Crystal & Symmetry & Case & Method & Remark & Calculated energy gap [eV] & measured \\
\hline
CdAsP & I212121 & - & HSE06 & - & 1.14 & - \\
Ta2NbN3 & P-62m & - & r2SCAN & - & 0.00 & - \\
orthorhombic AlGa2AsSb2 & #44 & (100) face, thickness t = 6.4 Å & HSE06@PBE & - & 0.60 & - \\
monoclinic AuCuRb2Br6 & #12 & - & HSE06 & - & 1.59 & - \\
Fe2SeS3 & P21 & - & HSE06 & - & 1.87 & - \\
vacancy-ordered double perovskite SnCs2Cl6 & - & (001) plane strained biaxially by -0.75% & GLLB-SC & - & 5.01 & unstrained SnCs2Cl6 (Fm-3m): optical gap 4.39 eV (powder, UV-vis absorption edge) \\
cubic PbAl3 & #221 & - & PBEsol & - & 0.00 & - \\
monoclinic CrTiO5P & #15 & - & r2SCAN & - & 0.44 & - \\
CuHgSeI & P2/m & - & HSE06+D3 & - & 1.72 & - \\
GaSb-I & - & (110) face, thickness t = 6.5 Å & PBEsol+D3(BJ) & doubtful: the gap is so narrow that the bands may be crossed or inverted & 0.08 & bulk GaSb (F-43m): band gap 0.67 eV (298 K) \\
orthorhombic BiCl3 & #62 & - & HSE06 & - & 4.38 & - \\
ZnBi2PbO6 & R3 & - & WC & - & 1.73 & - \\
perovskite MgKF3 & #221 & (001) plane strained biaxially by +1.6% & r2SCAN+rVV10 & - & 8.17 & - \\
monoclinic Bi2AgKO4 & #12 & - & r2SCAN & - & 2.27 & - \\
tetragonal Be4ZnSe5 & #119 & - & HSE06 & - & 3.41 & - \\
B3 AlAs & - & - & GW (G0W0 from LDA) & - & 1.90 & band gap 2.15 eV (zincblende, 300 K, indirect) \\
hexagonal PtGe & #186 & - & PBE & - & 0.00 & PtGe (B31, Pnma): band gap 0 eV (a metal, no gap) \\
monoclinic Al2Ga2AsSb3 & #6 & - & r2SCAN & - & 0.00 & - \\
trigonal BiBaKF6 & #143 & - & HSE06 & - & 6.92 & - \\
K2BeO2 & P21/c & - & r2SCAN+rVV10 & - & 3.77 & - \\
monoclinic Mo2CuK3O8 & #14 & - & HSE06 & - & 3.29 & - \\
cubic Al4CaNa & #216 & - & r2SCAN & - & 0.00 & - \\
tetragonal Sc2CuO4 & #139 & - & r2SCAN+rVV10 & - & 0.83 & - \\
delafossite GaCuO2 & - & (0001) plane strained biaxially by +1% & HSE06 & - & 2.38 & unstrained GaCuO2 (R-3m): band gap 2.55 eV (powder, optical absorption) \\
LiYS2 & R-3m & - & GW (G0W0 from PBE) & - & 3.08 & - \\
ZrGe2SiO8 & Pmmm & - & PBE & - & 1.19 & - \\
BiSbSeTe2 & Cm & - & r2SCAN & - & 0.63 & - \\
rhombohedral LiAsF6 & #148 & - & PBE & - & 5.19 & - \\
tetragonal BaCsCl3 & #129 & - & HSE06 & - & 6.50 & - \\
cubic Li8S3O & #221 & - & rSCAN & - & 3.54 & - \\
rhombohedral Sr2NCl & #166 & - & r2SCAN & - & 2.21 & - \\
orthorhombic ordered Ge0.25Si0.75 & #31 & (100) face, H-terminated 7.8 Å slab & SCAN & - & 1.99 & - \\